Calculated properties

cubic Sr4As2Te (Fd-3m, no. 227) by r2SCAN+rVV10 => phonon contribution to the entropy (T = 50 K) 54.6 J/(mol K), phonon contribution to the entropy (T = 100 K) 133.7 J/(mol K), phonon contribution to the entropy (T = 200 K) 240.1 J/(mol K), phonon contribution to the entropy (T = 298 K) 307.3 J/(mol K), phonon contribution to the entropy (T = 600 K) 427.7 J/(mol K), phonon contribution to the entropy (T = 1000 K) 516.6 J/(mol K)
monoclinic C2H4O2N2 (P2_1/c, no. 14) by r2SCAN+rVV10 => Cv (T = 50 K) 23 J/(mol K), Cv (T = 100 K) 49 J/(mol K), Cv (T = 200 K) 77 J/(mol K), Cv (T = 298 K) 99 J/(mol K), Cv (T = 600 K) 155 J/(mol K), Cv (T = 1000 K) 195 J/(mol K) [lab value: heat capacity = 99.12 J/(mol K) (298.15 K, quoted from NIST WebBook)]